r²SCAN+rVV10 gives the barium magnesium antimonide Ba2MgSb2 in Cmc21 a magnesium electric field gradient (Vzz) of -0.76 ×10²¹ V/m², an EFG asymmetry (Mg) of 0.63, an absolute value of eQV_zz/h at the magnesium nucleus of 3.63 MHz and a position of the highest-frequency peak in the magnesium NQR spectrum of 1.02 MHz.
r²SCAN predicts that the Ti-V-W compound TiV5W6 in Immm has an E_form of -0.04 eV per atom.
r²SCAN with HSE06's shift predicts that amorphous Si0.859C0.141:H (22 at.% H, density 1.996 g/cm³) (remark: a learned potential made the glass; this method failed a lab check: refractive index) has an index of refraction (n) for 633 nm light of 3.577.
r²SCAN gives the (10-11) surface of Cr-Mn compound Cr2Mn in P-3m1 (9.9 Å thick layer) a DOS near EF (about ±0.2 eV) of 1.240 states/eV per atom.
r²SCAN+rVV10 predicts that C14H15AlBCl4NO2 in P-1 has a mean N Bader volume of 8.8 Å3, a mean H Bader volume of 6.0 Å3, a mean Al Bader volume of 4.5 Å3, a mean B Bader volume of 2.3 Å3, a mean C Bader volume of 10.6 Å3 and a mean O Bader volume of 16.6 Å3.
r²SCAN+rVV10 gives H2S·2HF in P1 an effective mass of electrons of 0.55 m_e.
HSE gives the Zr-Ag-Al compound Zr2AgAl in P4/mmm (ε_[110] = +1.5%, uniaxial) (remark: doubtful: the average over energy may be far from the value at the Fermi level itself, and can even change the other way) a DOS near EF (about ±0.2 eV) of 0.603 states/eV per atom.
r²SCAN+rVV10 predicts that PaCs2I5Cl in I4mm has a mean Cs Bader volume of 42.1 Å3, a mean Pa Bader volume of 21.5 Å3, a mean I Bader volume of 51.5 Å3 and a mean Cl Bader volume of 38.3 Å3.
r²SCAN predicts that the Cs-Au compound CsAu in Fm-3m has a cell volume per atom of 48.1 Å3/atom. In experiments on CsAu (Pm-3m), the volume is 38.60 Å³/atom (293 K, diffraction).
r²SCAN with spin–orbit coupling predicts that the sodium cobalt manganese oxide Na2Co2MnO6 in C2/m has a spin-only magnetisation of 0.31 T.
r²SCAN+rVV10 predicts that GdYBr3 in C2/m has a Néel point of 6.7 K, a mean-field transition temperature TMF of 60 K, a TCW of -82 K, a spin wave (SW) bandwidth WSW of 3.6 meV and a maximum spin wave speed c_max of 1.6 km s⁻¹.
r²SCAN+rVV10 gives 1L-HfSeS/1L-MoTe2 an Eb of 15.4 meV/Å^2, an interlayer spacing of 3.59 angstrom and an interlayer dipole step of 0.114 eV.